Computed values

Crystal; Symmetry; Case; Method; Result; lab value
CH7CuN9; C2/c, No. 15; neutral H monovacancy (VH), 8f (0.19, 0.14, 0.37), under hydrogen-rich growth conditions; r2SCAN+rVV10; "unrelaxed formation energy 2.64 eV; change of net moment 1 μB"; -
Li2MgSnSe2Te2; C2, No. 5; -; LDA; mean electron effective mass 0.19 electron masses; -
Ge3SeTe2; P3m1; +2.4% biaxial strain in the (0001) plane, other dimensions held; HSE; lowest optical phonon at the zone centre (negative if imaginary) 46.33 cm⁻¹; -
wurtzite CdO; P63mc, No. 186; -; LDA; volume 16 Å³ per atom; CdO (Fm-3m): volume 12.95 Å³/atom (diffraction)